crystal	space group	case	method	remark	result	measured
InCo<sub>2</sub>	C2/m	-	PBEsol	-	near-Fermi-level density of states (DOS, window half-width ≈ 0.2 eV) 1.085 states/eV per atom; spin polarization ratio near the Fermi energy -58.05 %; maximum site-projected spin moment 1.581 μ_B	-
uranium borocarbide	Cmcm	+2.4% equibiaxial strain in (001), other strain components zero	PBEsol	-	near-Fermi-level density of states (DOS, window half-width ≈ 0.2 eV) 1.269 states/eV per atom; energy relative to the unstrained structure 23.77 meV per atom; mean in-plane stress σ<sub>∥</sub> (positive = tensile) 12.79 GPa	-
RuNdSr<sub>2</sub>O<sub>6</sub>	Fm-3m	-	SOGGA11	doubtful	near-Fermi-level density of states (DOS, window half-width ≈ 0.2 eV) 0.891 states/eV per atom; spin polarization ratio near the Fermi energy 58.00 %; maximum site-projected spin moment 2.151 μ_B	-
In<sub>4</sub>Au<sub>3</sub>	R-3m	-	OFR2	-	near-Fermi-level density of states (DOS, window half-width ≈ 0.2 eV) 0.364 states/eV per atom	-
TiTa<sub>3</sub>C<sub>2</sub>Ge<sub>2</sub>	P3m1	-	PBEsol	-	near-Fermi-level density of states (DOS, window half-width ≈ 0.2 eV) 0.441 states/eV per atom; G<sub>VRH</sub> 97.09 GPa; E<sub>VRH</sub> 251.9 GPa; elastic stiffness c11 287.5 GPa; elastic stiffness c12 148.7 GPa; elastic stiffness c13 173.5 GPa	-
CuCoRhW	F-43m	-	PBEsol+SOC	-	near-Fermi-level density of states (DOS, window half-width ≈ 0.2 eV) 0.919 states/eV per atom; maximum absolute local orbital moment 0.036 μ_B	-
ZnNiP	I4/mmm	on the lattice of MgNiP	MVS	-	near-Fermi-level density of states (DOS, window half-width ≈ 0.2 eV) 0.268 states/eV per atom	-
TiCuP<sub>2</sub>	P4/nmm	lattice fixed to that of CuZrP<sub>2</sub>	r2SCAN	doubtful: the average over energy may be far from the value at the Fermi level itself, and can even change the other way	near-Fermi-level density of states (DOS, window half-width ≈ 0.2 eV) 0.379 states/eV per atom	-
CuIr	-	slab model of the (100) surface, t<sub>film</sub> ≈ 11 Å, surface ∥ parent {111}_cubic, outermost Cu → Ag	TASK	-	near-Fermi-level density of states (DOS, window half-width ≈ 0.2 eV) 1.117 states/eV per atom	-
ordered SnSe<sub>0.5</sub>Te<sub>0.5</sub>	Pmmn	lattice fixed to that of Pb<sub>2</sub>SeTe	r2SCAN	-	near-Fermi-level density of states (DOS, window half-width ≈ 0.2 eV) 0.063 states/eV per atom	-
RhIr<sub>8</sub>(100) surface	I4/mmm	12.2 Å thick layer	r2SCAN	-	near-Fermi-level density of states (DOS, window half-width ≈ 0.2 eV) 1.208 states/eV per atom	-
La2PdCdSb2O2	P-4m2	keeping the La2PdZnSb2O2 lattice	BLYP	-	near-Fermi-level density of states (DOS, window half-width ≈ 0.2 eV) 0.321 states/eV per atom	-
rutile-type tungsten dioxide	-	-	LDA	doubtful	near-Fermi-level density of states (DOS, window half-width ≈ 0.2 eV) 0.279 states/eV per atom	-
CuO	P42/mmc	on the lattice of PdO	LDA	-	near-Fermi-level density of states (DOS, window half-width ≈ 0.2 eV) 0.587 states/eV per atom; average band velocity magnitude at E<sub>F</sub> 2.798 10⁵ m/s	-
Pd<sub>3</sub>Se<sub>2</sub>(0001) surface	R32	10.4 Å thick layer	PBEsol	-	near-Fermi-level density of states (DOS, window half-width ≈ 0.2 eV) 0.728 states/eV per atom	-
CrWSi<sub>2</sub>C<sub>4</sub>	P3m1	-	HISS	-	near-Fermi-level density of states (DOS, window half-width ≈ 0.2 eV) 0.160 states/eV per atom; spin polarization ratio near the Fermi energy 63.25 %; maximum site-projected spin moment 2.484 μ_B	-
ZrMoN2	P4/mmm	-	r2SCAN	-	near-Fermi-level density of states (DOS, window half-width ≈ 0.2 eV) 0.615 states/eV per atom	-
L12 Pt<sub>3</sub>Cr	Pm-3m	under biaxial strain of -3% in the (110) plane	PBEsol	-	near-Fermi-level density of states (DOS, window half-width ≈ 0.2 eV) 1.070 states/eV per atom; average band velocity magnitude at E<sub>F</sub> 3.354 10⁵ m/s; spin polarization ratio near the Fermi energy 58.54 %; maximum site-projected spin moment 2.611 μ_B; spin-orbit-induced magnetic anisotropy energy (positive for an easy axis) -0.635 meV per atom; magnetocrystalline anisotropy energy density (positive for an easy axis) -7.261 MJ/m³	unstrained Pt3Cr (Pm-3m): ordered moment 2.88 μB (for Cr, polarized neutron diffraction)
Mg2PdAu8	C2/m	(001) surface, 18.6 Å film	HSE06	-	near-Fermi-level density of states (DOS, window half-width ≈ 0.2 eV) 0.256 states/eV per atom	-
MoRuAl	I4mm	(110) surface, 10.4 Å film	HSE12s	-	near-Fermi-level density of states (DOS, window half-width ≈ 0.2 eV) 0.447 states/eV per atom	-
Y<sub>2</sub>N	I4<sub>1</sub>/amd	-	PBEsol	-	near-Fermi-level density of states (DOS, window half-width ≈ 0.2 eV) 0.964 states/eV per atom	-
MoK<sub>3</sub>Se<sub>4</sub>	I-43m	lattice fixed to that of K<sub>3</sub>MoS<sub>4</sub>	PBEsol	-	near-Fermi-level density of states (DOS, window half-width ≈ 0.2 eV) 0.540 states/eV per atom; spin polarization ratio near the Fermi energy 48.39 %; maximum site-projected spin moment 0.508 μ_B	-
GaInTe	P3m1	uniaxial [0001] strain of -2%	vdW-DF3-opt2	-	near-Fermi-level density of states (DOS, window half-width ≈ 0.2 eV) 0.238 states/eV per atom; average band velocity magnitude at E<sub>F</sub> 6.830 10⁵ m/s	-
AlCdNiZr	P-6m2	lattice fixed to that of ZrNiAuAl	r2SCAN	-	near-Fermi-level density of states (DOS, window half-width ≈ 0.2 eV) 0.401 states/eV per atom	-
MgSrBa<sub>2</sub>	P4/mmm	lattice fixed to that of Ba<sub>2</sub>SrZn	HSE06	-	near-Fermi-level density of states (DOS, window half-width ≈ 0.2 eV) 1.128 states/eV per atom	-
Rh<sub>7</sub>Nb	Fm-3m	-	PBEsol	-	near-Fermi-level density of states (DOS, window half-width ≈ 0.2 eV) 0.980 states/eV per atom; G<sub>VRH</sub> 161.7 GPa; E<sub>VRH</sub> 408.2 GPa; elastic stiffness c11 444.2 GPa; elastic stiffness c12 207.9 GPa; elastic stiffness c44 199.4 GPa	-
NiAs-type titanium monotelluride	-	pressurized to 3 GPa	LDA	-	near-Fermi-level density of states (DOS, window half-width ≈ 0.2 eV) 0.631 states/eV per atom; average band velocity magnitude at E<sub>F</sub> 2.140 10⁵ m/s	-
AgTi<sub>2</sub>ZrN	P4/mmm	uniaxial [110] strain of -1%	LDA	-	near-Fermi-level density of states (DOS, window half-width ≈ 0.2 eV) 0.908 states/eV per atom; energy relative to the unstrained structure 1.116 meV per atom; uniaxial tensile stress (negative in compression) -2.418 GPa	-
Mo3Co2NiSi3	P3m1	-2% uniaxial strain along [1-100]	PBEsol	-	near-Fermi-level density of states (DOS, window half-width ≈ 0.2 eV) 0.597 states/eV per atom; energy relative to the unstrained structure 1.693 meV per atom; uniaxial tensile stress (negative in compression) -2.114 GPa	-
Ru<sub>4</sub>VSc<sub>3</sub>	R-3m	+1.5% equibiaxial strain in (0001), other strain components zero	r2SCAN	-	near-Fermi-level density of states (DOS, window half-width ≈ 0.2 eV) 0.558 states/eV per atom; energy relative to the unstrained structure 8.107 meV per atom; mean in-plane stress σ<sub>∥</sub> (positive = tensile) 5.557 GPa	-
Zn<sub>5</sub>Ta	P-62m	lattice fixed to that of TaAu<sub>5</sub>	WC	-	near-Fermi-level density of states (DOS, window half-width ≈ 0.2 eV) 0.807 states/eV per atom	-
T′-La2CuO4	I4/mmm	-2.25% biaxial strain in the (100) plane	HSE06	-	near-Fermi-level density of states (DOS, window half-width ≈ 0.2 eV) 0.086 states/eV per atom; energy relative to the unstrained structure 10.07 meV per atom; mean in-plane stress σ<sub>∥</sub> (positive = tensile) -5.064 GPa	-